DFT results

With r²SCAN+rVV10, we obtain for Y8InSb3Te4 (space group R-3m, rhombohedral) a partial DOS of Y 4d states at E_F per eV and Y atom of 0.46, a partial DOS of In 5s states at E_F per eV and In atom of 0.002, a partial DOS of In 5p states at E_F per eV and In atom of 0.31, a partial DOS of Sb 5s states at E_F per eV and Sb atom of 0.003, a partial DOS of Sb 5p states at E_F per eV and Sb atom of 0.075 and a partial DOS of Te 5s states at E_F per eV and Te atom of 0.003. With r2SCAN, we obtain for the (010) surface of Ta2O5 (space group C2/m) (ending in Ta2O5 over Ta2O5) a surface formation energy of 0.88 J/m^2. Calculations on Cs2Pb2Br5F (space group Amm2, orthorhombic) with r²SCAN shifted to the HSE06 gap+SOC yield a long-wavelength refractive index of 2.10, an ε_∞ of 4.39, a refractive index at 589 nm of 2.32, a long-wavelength birefringence of 0.284, a birefringence at a wavelength of 589 nm of 0.466 and a direct optical absorption onset E_onset at 1 μm⁻¹ of 1.80 eV. Calculations on HP-KB3O5 (space group C2/c) with r2SCAN (remark: without LO-TO splitting) yield a top zone-centre optical mode of 1425 1/cm. Calculations on wurtzite beryllium oxide (-2.25% uniaxial strain along [0001]) with PET-OMAD-S (machine-learned potential) yield a cell volume per atom of 6.8 A^3/atom. In experiments on unstrained BeO (P63mc), the volume is 6.90 Å³/atom (diffraction). With r2SCAN, we obtain for Sc4Ni5Zn (space group P4/mmm, tetragonal) a Drude plasma energy ħΩ_p of 5.05 eV, a root mean square (RMS) electron velocity on the Fermi surface of 5.11 ×10⁵ m/s, a ρλ of 10.2 ×10⁻¹⁶ Ω m², a minimum plasma energy ħω_p of 4.28 eV, an ω_p,max of 5.40 eV and a figure of merit ρλ along the optimal transport axis of 9.33 ×10⁻¹⁶ Ω m². Calculations on Mg2Rh3P (space group R-3m, rhombohedral) with r2SCAN yield an absorption cross section per unit volume of a small sphere in water from 400 to 700 nm of 15 μm²/μm³ and an absorption cross section per unit volume of a small sphere in water from 700 to 1350 nm of 4.9 μm²/μm³. Calculations on LiAgTa2Se6 (space group R3, rhombohedral) with r2SCAN yield a lowest zone-center optical phonon frequency (negative if imaginary) of 53.08 1/cm. With r²SCAN+rVV10, we obtain for K3FeSe3 (space group P21/c) a mean Bader charge on potassium atoms of 0.80 e, a mean Bader charge on iron atoms of 1.01 e and a mean Bader charge on selenium atoms of -1.14 e. Calculations on CoNi2Pt9 (space group P4/mmm, tetragonal) with r2SCAN yield a mean Bader charge on cobalt atoms of 0.79 e, a mean Bader charge on nickel atoms of 0.55 e and a mean Bader charge on platinum atoms of -0.21 e. With r²SCAN with HSE06 band edges, we obtain for a zinc vacancy defect in Zn2SeS (space group R3m, rhombohedral) (site 3a at 0 0 0.49, in the growth that favours it most) a formation energy in the +2 charge state with the Fermi level at the valence band maximum of 2.23 eV, a formation energy in the -1 charge state with the Fermi level at the valence band maximum of 2.67 eV and a formation energy in the -2 charge state with the Fermi level at the valence band maximum of 3.62 eV. With HSE06+SOC, we obtain for the Ga0.6875In0.3125Sb–Mg0.9375Hg0.0625Se heterointerface, (110) orientation, at the in-plane lattice constant of InAs (remark: this method failed a lab check: barrier for electrons) a conduction band lineup (Mg0.9375Hg0.0625Se measured from Ga0.6875In0.3125Sb) of -0.023 eV. With r2SCAN, we obtain for MnTh3N6 (space group Cmc21, orthorhombic) a computed band gap of the insulating spin channel of 1.75 eV. Calculations on Y2Pt3Al5 (space group Cmc21, orthorhombic) with r2SCAN yield a cell volume per atom of 18.0 A^3/atom. With PBEsol, we obtain for Ag2Sb (space group Fm-3m, cubic) a mean density of states in a window of roughly ±0.2 eV centred on E_F of 0.373 states/eV per atom and an average v_F of 9.290 10⁵ m/s. With r²SCAN+SOC, we obtain for electrons in smithsonite (ZnCO3) (space group R-3c) a S at carrier concentration 1e+18 cm⁻³ and T = 300 K of -511 μV/K, a S at carrier concentration 1e+19 cm⁻³ and T = 300 K of -315 μV/K, a S at carrier concentration 1e+20 cm⁻³ and T = 300 K of -136 μV/K and a S at carrier concentration 1e+21 cm⁻³ and T = 300 K of -38 μV/K.